formula	space group	case	observed	theory	result
orthorhombic RbNa₂CrH₆	Pnnm, #58	-	-	DFT-r2SCAN	electron density of states mass 0.47 m_e; effective density of conduction states at 300 K 8.2e+18 per cm³; distance to the next conduction band of its spin 0.55 eV; distance to the conduction bottom of the other spin 0.61 eV; hole density of states mass 30 m_e; effective density of valence states at 300 K 4.1e+21 per cm³
NiSn	P63/mmc	(10-10) surface, 13.6 Å film	-	DFT-r2SCAN	calculated band gap 0.00 eV
monoclinic Sr₂Co₂Ge₂C	C2/m, #12	-	-	DFT-r2SCAN	field gradient Vzz (Sr) 2.22 ×10²¹ V/m²; field gradient's asymmetry (Sr) 0.67; quadrupole coupling size (Sr) 16.4 MHz; highest NQR line (Sr) 2.63 MHz; field gradient Vzz (Co) 2.97 ×10²¹ V/m²; field gradient's asymmetry (Co) 0.54
orthorhombic La₃Cu₆Ga₅	Immm, #71	-	-	DFT-r2SCAN	mean Bader charge (La) 1.41 e; mean Bader charge (Cu) -0.39 e; mean Bader charge (Ga) -0.37 e
rhombohedral Ag₅IO₆	R3̄c, #167	-	band gap 1.4 eV (optical)	DFT-r2SCAN	calculated least direct gap 0.37 eV; calculated band gap with spin-orbit coupling 0.31 eV
wurtzite AlAs	-	-	AlAs (F-43m): smallest direct gap 2.9 eV (300 K)	r2SCAN+rVV10	calculated least direct gap 2.29 eV
C5H5ClIAs	P21/m	at 3 GPa	-	TASK	calculated band gap 2.84 eV
RhIrZnIn	F-43m	-	-	DFT-r2SCAN	volume 15.1 Å³/atom